Computed values

| Compound | Symmetry | System | Functional | Result | experimental value |
|---|---|---|---|---|---|
| rhombohedral PbCdTe2 | #166 | substitutional Bi impurity at the Te site (Bi_Te), 1 in every 14 substituted | PBEsol | lattice constant a 4.398 Å; lattice constant c 21.29 Å; mean distance from the doped site to its 6 nearest neighbours 3.100 Å; change in volume per atom 0.033 % | - |
| rocksalt RbI | #225 | at p = 2 GPa | PBEsol | lattice constant a 6.991 Å; density 4.128 g/cm³; mean distance to the nearest neighbour 3.496 Å; shortest distance from I to its first shell of neighbours 3.496 Å; longest distance from I to its first shell of neighbours 3.496 Å; change in volume -12.14 % | RbI (cubic, Fm-3m) at ambient pressure: density = 3.55 g/cm³ (298 K); RbI (fcc, Fm-3m) at ambient pressure: a = 7.342 Å (298 K) |
| monoclinic NbAs2 | #12 | - | PBEsol | lattice constant a 9.338 Å; lattice constant b 3.362 Å; lattice constant c 7.773 Å; density 7.584 g/cm³; mean distance to the nearest neighbour 2.598 Å; β of the conventional cell 119.4 ° | a = 9.356, c = 7.797 Å (monoclinic C12/m1, powder XRD, on the paper's own axes), density = 7.41 g/cm³ (monoclinic) |
| tetragonal ordered Mg0.5Zn0.5O | #115 | - | LDA | lattice constant a 3.216 Å; lattice constant c 4.428 Å; density 4.411 g/cm³; mean distance to the nearest neighbour 1.950 Å; mean distance from Mg to its 4 nearest neighbours 1.947 Å | - |
| CsCl-type ScAg | - | at p = 5 GPa | PBEsol | lattice constant a 3.328 Å; density 6.885 g/cm³; mean distance to the nearest neighbour 2.882 Å; shortest distance from Ag to its first shell of neighbours 2.882 Å; longest distance from Ag to its first shell of neighbours 2.882 Å; change in volume -4.716 % | ScAg (Pm-3m) at ambient pressure: a = 3.412 Å (experimental lattice constant quoted from earlier work) |
| ullmannite (NiSbS) | - | - | PBEsol | lattice constant a 5.857 Å; density 7.025 g/cm³; mean distance to the nearest neighbour 2.398 Å | a = 5.91 Å (ullmannite, X-ray diffraction), density = 6.65 g/cm³ (ullmannite) |
| orthorhombic BN | #42 | +1.5% equibiaxial strain in (010) | rev-vdW-DF2 | lattice constant a 2.551 Å; lattice constant b 6.582 Å; lattice constant c 4.412 Å; density 2.225 g/cm³; mean distance to the nearest neighbour 1.472 Å; shortest distance from B to its first shell of neighbours 1.472 Å | unstrained BN (zincblende, F-43m): density = 3.45 g/cm³ (298 K) |
| NiAs-type PtSn | - | - | PBEsol | lattice constant a 4.125 Å; lattice constant c 5.441 Å; density 13.00 g/cm³; mean distance to the nearest neighbour 2.731 Å; shortest distance from Pt to its first shell of neighbours 2.720 Å; longest distance from Pt to its first shell of neighbours 2.743 Å | a = 4.1, c = 5.42 Å (NiAs type), density = 13.18 g/cm³ (niggliite, nickeline group) |
| gamma-MoC | #187 | - | PBEsol | lattice constant a 2.893 Å; lattice constant c 2.807 Å; density 8.809 g/cm³; mean distance to the nearest neighbour 2.182 Å | a = 2.898, c = 2.809 Å (WC type, 298 K), density = 8.7 g/cm³ (γ, hexagonal) |
| ZrCr2N3 | Fmmm | - | PBEsol | lattice constant a 4.325 Å; lattice constant b 4.334 Å; lattice constant c 12.59 Å | - |
| trigonal LaY2LuO6 | #156 | substitutional Hf impurity at the Y site (Hf_Y) (4-fold site), 1 in every 6 substituted | PBE | lattice constant a 3.689 Å; lattice constant c 11.91 Å; mean distance from the doped site to its 4 nearest neighbours 2.141 Å; change in volume per atom -1.090 % | - |
| trigonal ZnSiN2 | #156 | - | PBEsol | lattice constant a 3.044 Å; lattice constant c 5.210 Å; density 4.825 g/cm³; mean distance to the nearest neighbour 1.781 Å; shortest distance from N to its first shell of neighbours 1.654 Å; longest distance from N to its first shell of neighbours 2.083 Å | - |